Computed values

| Compound | Space group | System | measured | Theory | Remark | Result |
|---|---|---|---|---|---|---|
| 2H-silicon carbide | P63mc | -1.5% biaxial strain in the (0001) plane | unstrained SiC (2H, P63mc): electronic permittivity 6.84 (along c), refractive index 2.6686 (at 500 nm); unstrained SiC (hexagonal (synthetic moissanite), P63mc): size of the birefringence 0.043 (single crystal, at 589 nm) | DFT-PBEsol | - | lowest zone-center optical phonon frequency (negative if imaginary) 252.6 cm-1; average high-frequency dielectric constant 7.059; polarization-averaged long-wavelength refractive index 2.657; refractive index difference ne − no 0.092 |
| ferroelectric lithium niobate | R3c | - | density 4.64 g/cm³ (298 K) | DFT-PBE | - | density ρ 4.50 g/cm^3; formation energy with respect to competing phases -19 meV atom⁻¹; cohesive energy per atom 6.17 eV per atom |
| Y2CdSe4 | P2/c | - | - | DFT-r2SCAN | - | density ρ 4.97 g/cm^3; formation energy with respect to competing phases 40 meV atom⁻¹; cohesive energy per atom 4.52 eV per atom |
| lanthanum azide | P-1 | - | - | DFT-r2SCAN | - | density ρ 2.23 g/cm^3; cohesive energy per atom 4.75 eV per atom |
| magnesium molybdate | I41/amd | - | MgMoO4 (C2/m): optical gap 4.97 eV (the energy at which the edge's Urbach tails converge, from 100 to 500 K, by optical absorption, on a single crystal) | DFT-r2SCAN | - | calculated lowest direct bandgap 4.12 eV |
| BeTl2SiTe4 | I-42m | - | - | DFT-HSE06 | - | calculated band gap Eg 0.75 eV |
| Sb2AlP3 | I-4m2 | - | - | PET-OMAD-S (machine-learned potential) | - | lowest zone-center optical phonon frequency (negative if imaginary) -36.86 cm-1 |
| CoMnS2 | Pmc21 | - | - | r2SCAN+rVV10 | - | cell volume per atom 19.4 Å³ per atom |
| PtNb2Se6 | C2/m | - | - | isotropic Eliashberg theory in r2SCAN | - | isotropic Migdal–Eliashberg critical temperature 1.6 K |
| OsThP | I41md | - | - | DFT-r2SCAN | - | density ρ 12.51 g/cm^3; formation energy with respect to competing phases 200 meV atom⁻¹; cohesive energy per atom 6.78 eV per atom; N(EF) 0.75 per eV per atom |
| BaHfB2O6 | R-3c | gap: HSE06 | - | the Bethe-Salpeter equation (on r2SCAN's bands) | - | BSE binding energy of the lowest singlet exciton 1.116 eV; splitting between the lowest singlet and the lowest bright exciton 436 meV; ΔEST 51.1 meV |
| α-palladium(II) chloride | - | temperature: 600, doping: 21 | - | DFT-r2SCAN | - | two-signed S(600 K) 0 uV/K |
| Zr4CuSe8 | F-43m | - | - | DFT-PBE | - | magnetization M 0.00 μ_B/atom |
| antifluorite lithium selenide | - | - | - | DFT-PBEsol | without LO-TO splitting | highest optical phonon frequency at Γ 352 cm-1 |
| NiTa3 | Pm-3m | - | - | EAM (force field) | doubtful: the cell is unstable against strain in DFT | stiffness matrix element C11 95.00 GPa; stiffness matrix element C12 193.5 GPa; stiffness matrix element C44 109.1 GPa |
| ilmenite-type nickel titanate | - | - | - | a Pourbaix diagram (r2SCAN+U, with tabulated energies of ions and oxides) | - | maximum fraction of atoms other than O and H dissolved or released as gas at pH 14 between 0.6 and 1.5 V 50 %; volume ratio of oxygen-containing solid products to the parent phase at its least stable potential between 0.6 and 1.5 V at pH 14 1.2; worst-case Pourbaix instability (pH = 14, E = 0.6 to 1.5 V) 0.06 eV per atom |
| NiCaO2 | R-3m | - | - | r2SCAN+U | - | calculated band gap Eg 3.91 eV |
| BiKTe2 | R-3m | under -0.8% of biaxial strain in the (0001) plane | - | DFT-PBE | - | a-axis length 4.560 Å; c-axis length 25.11 Å |
| Al2Mg | Fd-3m | - | - | DFT-r2SCAN | - | cell volume per atom 18.3 Å³ per atom |
| MoWN2 | P3m1 | V_Mo^× (site 1 of 2), 32-atom cell, from the pure elements | - | PET-MAD-S 1.6 (machine-learned potential) | - | E_f -0.25 eV |
| Cr2S | Fm-3m | - | - | DFT-r2SCAN | - | density ρ 4.75 g/cm^3; cohesive energy per atom 3.54 eV per atom; N(EF) 0.106 per eV per atom |
| Pb3Cd3Ba2K | P63/mcm | - | - | DFT-r2SCAN | - | heat of formation -0.44 eV per atom |
| NbCsOF4 | P4 | - | - | r2SCAN+rVV10 | - | pressure coefficient of the mean refractive index 28.21 10⁻³ per GPa; maximum stress-optic coefficient 17.2 per TPa; maximum M2 (longitudinal acoustic mode) 34.67 10⁻¹⁵ s³/kg; largest Brillouin scattering figure of merit n⁷p²/ρv 405.9 10⁻⁹ m² s/kg |
| 1T-titanium diselenide | - | - | - | PBE+D3(BJ) | - | lowest zone-center optical phonon frequency (negative if imaginary) 139.9 cm-1 |